The electron affinity of cadmium (Cd) is not positive, as its atom forms no stable anion. Tables give the electron affinity of indium (In) as 0.38 eV.